DFT results

We ran PET-MAD-S 1.6 (machine-learned potential) on In5P3AsSb (Cm) (+0.75% biaxial strain parallel to (001)) and found that its volume is 28 Å³ per atom. When La3AsN (C2/m) is calculated with r2SCAN+rVV10, the volume is 28 Å³ per atom. We ran GGA-PBEsol on LaTaN2O (Fmmm) (+1% biaxial strain parallel to (100)) and found that its volume is 13 Å³ per atom. When YPdCuZn (R3m) is calculated with r²SCAN, the volume is 18 Å³ per atom. When MgZnSe2 (R3m) (+0.8% biaxial strain parallel to (10-10)) is calculated with HSE, the volume is 25 Å³ per atom. We ran r2SCAN+rVV10 on TlZnInCl6 (P312) and found that its volume is 28 Å³ per atom. When 4H-tin(IV) sulfide is calculated with HSE06+D3(BJ), the volume is 22 Å³ per atom. When TlEuS2 (R-3m) is calculated with r2SCAN+rVV10, the volume is 27 Å³ per atom. We ran r²SCAN on EuC2O2N2 (R3c) and found that its volume is 12 Å³ per atom. In the lab, it shows a volume of 12.14 Å³/atom (293 K, diffraction). When trithiazyl trifluoride (N3S3F3) (R-3) is calculated with r2SCAN+rVV10, the volume is 15 Å³ per atom. We ran HSE on Nd2MgSnO6 (P21/c) and found that its volume is 13 Å³ per atom. We ran r²SCAN on TaNiVS4 (Imma) and found that its volume is 17 Å³ per atom.